compound, space group, system, functional, remark, result, observed
orthorhombic SrIr5Zn7, "Imm2, No. 44", -, r2SCAN meta-GGA, -, shear modulus 59.7 GPa; modulus of elasticity in tension 158 GPa; Poisson's coefficient ν 0.32; theoretical density 12.1 g/cm³; bulk modulus −V(∂P/∂V) 146 GPa; A_U 0.68, -
Sr2MgTeO6, C2/m, Li on Sr's site, r²SCAN with HSE06 band edges, -, no. of unpaired electrons for defect charge +2 1; no. of unpaired electrons for defect charge +1 0.00; no. of unpaired electrons for defect charge 0 1; no. of unpaired electrons for defect charge -1 0.00, -
Ruddlesden-Popper Ba2SnO4, "I4/mmm, No. 139", "Sn self-interstitial, under the most favorable growth conditions for the defect", r²SCAN with HSE06 band edges, -, "formation energy (charge -1, Fermi level at VBM) 10.30 eV; formation energy (charge -2, Fermi level at VBM) 14.32 eV", -
rhombohedral SbNiF6, "R-3, No. 148", at 3 gigapascals, HSE06 hybrid DFT, -, magnetic moment per atom 0.13 μB per atom, -
triclinic Zr4Ti3N7, "P-1, No. 2", "Mo-for-Ti substitution (site 2 of 2), 1 out of 6", r2SCAN meta-GGA, -, ΔE_sub 2.96 eV, -
rhombohedral PbP2Te4, "R-3m, No. 166", -, DFT-LDA, -, formation energy 0.02 eV per atom, -
orthorhombic Hf2ZrN, "Pnna, No. 52", -, r2SCAN meta-GGA, -, shear modulus 94.8 GPa; modulus of elasticity in tension 234 GPa; Poisson's coefficient ν 0.23; theoretical density 10.8 g/cm³; bulk modulus −V(∂P/∂V) 147 GPa; A_U 0.04, -
monoclinic CaMoN3, "C2/m, No. 12", -, HSE06 hybrid DFT, -, theoretical minimum direct energy gap 1.76 eV, -
Ca2MgN2, P21/c, -, r2SCAN meta-GGA, -, N 2p orbital occupancy per atom 4.9; occupied N 2p band center relative to the valence band maximum -1.03 eV, -
post-perovskite MgGeO3, "Cmcm, No. 63", free carriers (electrons), HSE06 + SOC, -, Seebeck coefficient S at room temperature and doping concentration 1e+18 cm⁻³ -344 μV/K; Seebeck coefficient S at room temperature and doping concentration 1e+19 cm⁻³ -160 μV/K; Seebeck coefficient S at room temperature and doping concentration 1e+20 cm⁻³ -45 μV/K, -
orthorhombic CaP4O11, "Cmce, No. 64", Li-for-Ca substitution, HSE06 hybrid DFT, further charges may be stable, (1-/0) level relative to the valence band maximum 1.16 eV; (1-/0) level's depth below the conduction band minimum 6.25 eV, -
Na2MnCl4, Pbam, -, r²SCAN+U, -, square root of the a-axis mean-square displacement of Na at 298 K 0.151 Å; b-axis RMS displacement of Na at 298 K 0.204 Å; 298 K rms displacement ⟨u_c²⟩^(1/2) of sodium atoms 0.143 Å; square root of the a-axis mean-square displacement of Mn at 298 K 0.139 Å; b-axis RMS displacement of Mn at 298 K 0.124 Å; 298 K rms displacement ⟨u_c²⟩^(1/2) of manganese atoms 0.120 Å, -
rhombohedral YMn2Si, "R3m, No. 160", -, r2SCAN meta-GGA, -, asymptotic Curie temperature -2150 K; magnon energy bandwidth 346 meV, -
monoclinic Ba2Mg3F10, "C2/m, No. 12", -, "a hybrid's calculation of manganese's light (HSE06 ΔSCF on r²SCAN+U's structure, scaled to measurement)", -, Mn²⁺ emission energy 1.994 eV, -
tetragonal Sc5Ru4Cd, "P4/mmm, No. 123", -, r2SCAN meta-GGA, -, mean Bader charge on scandium atoms 1.47 e; mean Bader charge on ruthenium atoms -1.62 e; mean Bader charge on cadmium atoms -0.89 e, -
Laves phase RbBi2, -, -, r²SCAN+rVV10, "metallic, and in good metals electrons carry most of the heat", Pugh ratio (K/G) 3.11; longitudinal wave velocity 2.51 km/s; speed of sound (transverse waves) 1.19 km/s; Debye sound velocity v_D 1.34 km/s; θ_D 120 K; minimum lattice contribution to the thermal conductivity 0.25 W/m·K, "Debye temperature 127 K (single crystal, calorimetric, low-temperature specific heat)"
triclinic K2SiS3, "P-1, No. 2", -, r²SCAN+rVV10, -, Si–S nearest-neighbor distance 2.07 Å; K–S nearest-neighbor distance 3.14 Å, -
rhombohedral AuInGa2, "R3m, No. 160", -, r2SCAN meta-GGA, -, width of the energy range where the principal components of Re ε differ in sign 0.00 eV; mean interband ε″ (800–2500 nm) 53, -
beta-Si3N4, "P63/m, No. 176", defect pair of a C-for-N substitution and a Ge-for-Si substitution, PBE0, some electrons of C_N–Ge_Si(-3) may be the host's own, (3-/1-) level relative to the valence band maximum 5.75 eV, -
cubic Co2MnSn, "Fm-3m, No. 225", -, r2SCAN meta-GGA, -, frequency of the highest phonon mode 273 cm⁻¹; mean phonon frequency 196 cm⁻¹; Debye characteristic temperature from the first moment of the phonon spectrum 376 K; maximum phonon gap 0 cm⁻¹; phonon zero-point energy E_ZP 36.5 meV atom⁻¹; mass-specific isochoric heat capacity at 298 K 0.316 J/(g K), -
Pr3Si2S8Br, C2/c, -, HSE06 hybrid DFT, -, ε_∞ 5.38; optical index n 2.32; birefringence 0.062; reflectance in the transparent region below the gap 0.158; electronic contribution to the polarizability 47.7 Å³ per formula unit, -
monoclinic Ba2LaPaO6, "P21/c, No. 14", -, r2SCAN meta-GGA, -, square root of the a-axis mean-square displacement of Pa at 298 K 0.062 Å; b-axis RMS displacement of Pa at 298 K 0.062 Å; 298 K rms displacement ⟨u_c²⟩^(1/2) of protactinium atoms 0.062 Å; square root of the a-axis mean-square displacement of O at 298 K 0.111 Å; b-axis RMS displacement of O at 298 K 0.118 Å; 298 K rms displacement ⟨u_c²⟩^(1/2) of oxygen atoms 0.114 Å, -
monoclinic MnNbO3F, "P21/m, No. 11", -, r²SCAN+U, -, Mn 3d orbital occupancy per atom 5.1; occupied Mn 3d band center relative to the valence band maximum -2.39 eV; Nb 4d orbital occupancy per atom 2.5; occupied Nb 4d band center relative to the valence band maximum -4.75 eV; O 2p orbital occupancy per atom 4.9; occupied O 2p band center relative to the valence band maximum -3.51 eV, -
NaGeSb, P3m1, -, r2SCAN meta-GGA, -, min. optical phonon freq. at Γ (imag. as negative) 87.01 cm⁻¹, -